CuBe3AlO5 (R3m) / DFT (r2SCAN) / computed band gap: 2.72 eV
MgSn2O5 (No. 63), Sn on the Mg site, in the growth that favours it most / r²SCAN with HSE06 band edges (remark: further charges may be stable) / formation energy with Fermi level at valence band top (charge +2): -5.12 eV
MgAl2O4 spinel (No. 227), Mg on the Al site / hybrid DFT (HSE06) (remark: further charges may be stable) / transition level above valence band (+1/0): 0.55 eV / transition level below conduction band (+1/0): 6.62 eV / transition level above valence band (0/-1): 0.77 eV / transition level below conduction band (0/-1): 6.41 eV
Ti4Al7B24 (No. 183) / DFT (r2SCAN) / shear modulus: 133 GPa / Young's modulus: 329 GPa
La2CoAgN (No. 123) / DFT (r2SCAN) / states at the Fermi level: 0.60 per eV per atom
Na3LiMo2O6 (No. 2) / r²SCAN+U / formation energy: -2.05 eV per atom
Fe2Si (No. 164) / DFT (PBEsol) / current weighted mean free path at 300 K: 8.3 nm / size of the currents spin polarisation: 0.0 %
Ca2PdGe (No. 38) / DFT (r2SCAN) / electron-phonon coupling constant λ: 0.593 / electrons' mean free path at 300 K: 3.989 nm
TlSrF5 (No. 15) / r²SCAN shifted to the HSE06 gap / refractive index at 589 nm (along c): 1.46 / refractive index at 589 nm (along b): 1.49 / refractive index at 589 nm (perpendicular to the bc plane): 1.51
GdVO3 (No. 2) / r²SCAN+U / field gradient Vzz (Gd): 12.6 ×10²¹ V/m² / field gradient's asymmetry (Gd): 0.15 / quadrupole coupling size (Gd): 386 MHz / highest NQR line (Gd): 194 MHz / field gradient Vzz (V): -6.81 ×10²¹ V/m² / field gradient's asymmetry (V): 0.21
CaCu5-type LaCo5 / DFT (r2SCAN) / density: 8.18 g/cm³ [measured: density = 8 g/cm³ (CaCu5 type)]
Tl2Ta2(HP5O16)(PO4)2 (No. 11) / DFT (r2SCAN) / electron density of states mass: 5.8 m_e / effective density of conduction states at 300 K: 3.5e+20 per cm³ / distance to the next conduction band: 0.00 eV / hole mass: 5.8 m_e / hole density of states mass: 5.4 m_e / effective density of valence states at 300 K: 3.1e+20 per cm³
PtGa2Al (Cmcm) / DFT (r2SCAN) / nearest neighbours (Ga–Ga): 2.49 Å / nearest neighbours (Pt–Al): 2.53 Å
Bi2GeTe4 (No. 166), (0001) surface plane / r²SCAN+rVV10 / surface energy: 0.15 J/m²
La5IrSn2 (Pbam) / DFT (r2SCAN) / reflectance (450 nm): 42 % / reflectance (550 nm): 45 % / reflectance (633 nm): 48 % / reflectance (650 nm): 48 %
YMgPt4 (No. 216) / DFT (r2SCAN) (remark: metallic, and in good metals electrons carry most of the heat) / bulk over shear modulus: 2.59 / longitudinal sound speed: 4.41 km/s / transverse sound speed: 2.23 km/s / mean sound speed: 2.50 km/s / Debye temperature: 284 K / minimum lattice thermal conductivity: 0.72 W/(m K)
Ga5AlP4Sb2 (Pmm2), -1.5% biaxial strain in the (001) plane / DFT (r2SCAN) / lowest optical phonon at the zone centre (negative if imaginary): 51.18 cm⁻¹
ilmenite-type ZnSnO3 (No. 148) / hybrid DFT (HSE06) / computed least direct gap: 3.44 eV [measured: optical gap = 3.7 eV (at an unstated temperature, by optical absorption)]
LaNi (No. 62) / DFT (r2SCAN) / mean Bader charge (La): 1.11 e / mean Bader charge (Ni): -1.11 e
TiGeO4 (No. 14) / DFT (r2SCAN) / vibrational free energy (50 K): 76 meV/atom / vibrational free energy (100 K): 76 meV/atom / vibrational free energy (200 K): 70 meV/atom / vibrational free energy (298 K): 57 meV/atom / vibrational free energy (600 K): -16 meV/atom / vibrational free energy (1000 K): -166 meV/atom
ordered Mg0.5Cd0.5Se (No. 115) / r²SCAN+rVV10 and r²SCAN (remark: signs depend on the cell's orientation) / piezoelectric strain coefficient (d15): -9.8 pC/N / piezoelectric strain coefficient (d31): -5.4 pC/N
Pd(NO3)2 (No. 14) / hybrid DFT (HSE06) / computed least direct gap: 3.54 eV
MgMnAu2O6 (C2/c) / hybrid DFT (HSE06) / sizes of the largest moments within atomic spheres (Mn): 2.50 μB
Tl2Pu2HfSe6 (No. 12) / r²SCAN+rVV10 / energy above hull: 28 meV/atom / cohesive energy: 4.59 eV/atom / density: 7.71 g/cm³ / formation energy with spin-orbit coupling: -1.366 eV/atom